Calculated properties

crystal; symmetry; system; theory; remark; ΔH_f [eV/atom]; experiment
Lu5Ge3; P63/mcm; -; HSEsol; -; -0.9; formation enthalpy = -745 kJ/mol (at 298 K)
Cu2GeSSe2; Imm2; -; mBEEF; doubtful: it includes the strain energy of another functional's geometry; -0.2; -
La2RuPd3Ge4; P-4m2; -; r²SCAN; -; -0.8; -
AgGa2VO6; C2/c; -; r²SCAN; -; -1.9; -
KAsP2O7; P-1; -; r²SCAN; -; -2.1; -
CaCuGa; Imm2; -; r²SCAN; -; -0.4; -
SrLa3O4Se3; Amm2; -; r²SCAN; -; -2.9; -
SrZrxHf1−xO3 (x = 0.875); Pnma; configurationally random alloy; r²SCAN; -; -3.6; -